Ga4 Mn1 (Im-3m, No. 229), (001) plane strained biaxially by +2% | DFT-HSE06 | theoretical band gap: 0.00 eV; vs measured: unstrained Ga4 Mn1 (Im-3m): band gap 0 eV (a metal, no gap)
Br6 Pb1 Pu1 (C2/m, No. 12) | r²SCAN+rVV10 | field gradient Vzz (Pb): -9.59 ×10²¹ V/m² | field gradient's asymmetry (Pb): 0.92
CaI2(0001) (P-3m1) covered by GaSe(0001) (P-6m2) | r²SCAN+rVV10 | work of separation: 0.163 J/m² | shortest distance across: 3.88 Å | interface dipole: 0.153 eV
C32H16GeI2N8 (P-1, No. 2) | r²SCAN+rVV10 | electron density of states mass: 4.8 m_e | effective density of conduction states at 300 K: 2.6e+20 per cm³ | distance to the next conduction band: 0.01 eV | hole mass: 5.5 m_e | hole density of states mass: 4.5 m_e | effective density of valence states at 300 K: 2.4e+20 per cm³